Simulation summary

Compound & Symmetry & Theory & Remark & Bulk modulus B$_0$ [GPa] & measured \\
\hline
NiPdSi$_2$ & Pmc2$_1$ & r²SCAN+rVV10 & - & 178 & - \\
Mo16Ni31Sb & Fmm2 & r²SCAN & - & 249 & - \\
Cu$_2$ZnPbS$_2$Se$_2$ & P1 & PET-OMat-S (machine-learned potential) & - & 58 & - \\
RbBaHfTaO6 & Cmcm & r²SCAN & - & 116 & - \\
Sc4As3 & I-43d & r²SCAN & - & 91 & - \\
Ti$_3$V$_2$Ge$_3$ & P6$_3$/mcm & r²SCAN & - & 145 & - \\
FeRh$_3$Ga$_4$ & P4/mmm & r²SCAN & - & 177 & - \\
EuHgSnS$_4$ & Ama2 & r²SCAN+rVV10 & - & 42 & - \\
NiPdSi & P$\bar{6}$2m & r²SCAN & - & 205 & - \\
La$_3$MnON$_4$ & I4/mcm & r²SCAN & - & 147 & - \\
MgCu$_5$ & C2/m & r²SCAN & - & 125 & - \\
Ca$_7$SiN$_6$ & Pbcn & r²SCAN & - & 87 & - \\
matlockite-type BaClF & - & BEEF-vdW & - & 36 & bulk modulus 62 GPa \\
suolunite (Ca$_2$Si$_2$O$_5$(OH)$_2$·H$_2$O) & Fdd2 & r²SCAN+rVV10 & - & 70 & - \\
MgSiCo$_2$ & Fm$\bar{3}$m & r²SCAN & - & 188 & - \\
GeSi$_2$P$_4$ & P$\bar{4}$2m & r²SCAN & - & 73 & - \\
triclinic CaHPO$_4$ & P1 & r²SCAN & - & 80 & - \\
sphalerite-type CdSe & - & r²SCAN+rVV10 & - & 54 & CdSe (wurtzite, P63mc): bulk modulus 53 GPa \\
CoF4 & P21/c & r²SCAN+U & - & 21 & - \\
Mg$_2$B$_2$O$_5$ & P$\bar{1}$ & r²SCAN & - & 129 & - \\
Al & - & GGA-PBEsol & - & 83 & bulk modulus 72.2 GPa (fcc, 298 K) \\
WSn$_2$ & Fddd & SevenNet-0 (machine-learned potential) & - & 123 & - \\
WCo2Zn & P4/mmm & SevenNet-l3i5 (machine-learned potential) & doubtful: it relaxed to a cell whose proportions differ from the given one's by over 8% & 282 & - \\
zinc-blende InSb & F-43m & revPBE & - & 34 & bulk modulus 47 GPa (zincblende) \\
Na$_4$Mn$_2$O$_5$ & Fddd & r²SCAN+U & - & 88 & - \\
Ir$_5$Sn$_7$ & I4mm & r²SCAN & - & 156 & - \\
Zr$_2$Se$_2$S & C2/m & r²SCAN+rVV10 & - & 81 & - \\
Rb$_5$Fe$_3$O$_6$ & I$\bar{4}$2d & r²SCAN+U & - & 43 & - \\
NiRh$_2$Pt$_6$ & C2/m & r²SCAN & - & 248 & - \\
CaLa2PbO6 & R-3 & GGA-PBEsol & - & 86 & - \\
ZrTa$_3$C$_4$ & I4/mmm & r²SCAN & - & 312 & - \\
C$_7$H$_9$NO & Pc & r²SCAN+rVV10 & - & 13 & - \\